First-principles data

[r²SCAN] crystalline WZrN2/amorphous ZrO2 interface, with 7 interfacial O atoms per nm² (remark: a learned potential made the glass; this method failed its lab check): effective work function = 4.345 eV
[r²SCAN+rVV10] C9H14BrN [P21, No. 4]: me* (DOS) = 2.9 mₑ, 300 K effective density of conduction-band states NC = 1.2e+20 cm⁻³, energy of the next conduction band above the lowest one = 0.32 eV, effective mass of holes = 2.7 mₑ, density-of-states mass md* for holes = 7.9 mₑ, hole effective density of states (Nv) at 300 K = 5.6e+20 cm⁻³
[GGA-PBEsol] Ag7Nb [Fm-3m, No. 225] (remark: without LO-TO splitting): top zone-centre optical mode = 189 cm-1
[HSEsol] copper indium telluride [Cm, No. 8]: volume per atom = 29.4 Å³ per atom [measured: CuInTe2 (I-42d): volume = 29.33 Å³/atom (diffraction)]
[r²SCAN] Zn3Pt2MgLa2(100) slab [Cm, No. 8], outermost layer La, subsurface 2 Zn: vacuum work function = 2.52 eV
[r²SCAN+rVV10] Al3Rh [Cmcm, No. 63]: volume per atom = 14.4 Å³ per atom
[r²SCAN+rVV10] ZnYCl5 [C2/c, No. 15]: energy separation between the two highest valence bands = 0.00 eV
[r²SCAN] baddeleyite (zirconia), Zr vacancy defect (Vac_Zr) (remark: the host may rearrange around v_Zr(-1); v_Zr can rearrange into a lower defect): transition level ε(−1/−4) measured from the VBM = 1.25 eV
[r²SCAN+D4] AgRbO2 [Cmcm, No. 63]: total (electronic + ionic) dielectric constant = 6.4
[r²SCAN+rVV10] C18H22Cl4N6O4Pt [P-1, No. 2]: ΔE_hull = 342 meV atom⁻¹, crystal binding energy relative to isolated atoms = 4.59 eV/atom, crystallographic density Dx = 2.12 g/cm^3, spin-orbit-corrected formation energy per atom = -0.194 eV/atom
[HSE06 + SOC] mercurous sulfate [P2/c, No. 13], electron carriers: maximum power factor per unit relaxation time (PF/τ) at 300 K = 3.1 ×10¹⁰ W/(m K² s), maximum power factor per unit relaxation time (PF/τ) at 600 K = 8.4 ×10¹⁰ W/(m K² s), maximum power factor per unit relaxation time (PF/τ) at 900 K = 15 ×10¹⁰ W/(m K² s)
[HSE06] silicon ditelluride(101) slab [I-42d, No. 122], outermost layer a half-occupied layer of Te, subsurface Te and Si, from the bulk band edges: valence band maximum below the vacuum level = 5.87 eV
[r²SCAN] Y2CoNi [Amm2]: g(EF) = 0.61 per eV per atom
[r²SCAN+rVV10] Bi3EuO4Cl4 [Pmm2, No. 25]: hole effective density of states (Nv) at 300 K = 1.4e+20 cm⁻³, energy offset ΔE to the next same-spin valence band = 0.03 eV, energy distance to the opposite-spin VBM = 0.09 eV
[r²SCAN + SOC] PdAg2O2 [Immm, No. 71], electron carriers (remark: The undoped crystal's own electrons and holes change the coefficient by 10 μV/K or more up to 10¹⁸ per cm³ at 300 K, up to 10¹⁹ at 600 K and up to 10²⁰ at 900 K, and the second set's often at heavier doping and lower temperature too. Those values hang on the gap, and on giving electrons and holes the same relaxation time. r2SCAN usually makes a gap too narrow. HSE06 gives these bands a gap of 1.10 eV): Seebeck coefficient at 300 K and a carrier concentration of 1e+18 cm⁻³ = -398 uV/K, Seebeck coefficient at 300 K and a carrier concentration of 1e+19 cm⁻³ = -285 uV/K, Seebeck coefficient at 300 K and a carrier concentration of 1e+20 cm⁻³ = -132 uV/K, Seebeck coefficient at 300 K and a carrier concentration of 1e+21 cm⁻³ = -36 uV/K
[RPA+ on HSE06's orbitals] germanium, Sn diffusing interstitially, diamond-cubic, q = 0 (remark: The lowest form's or the saddle's largest moves, in the smaller cell and then in HSE06, add up to over 0.8 Å, so HSE06's value is less sure; The program warned of gap_may_close): 3D migration barrier = 0.96 eV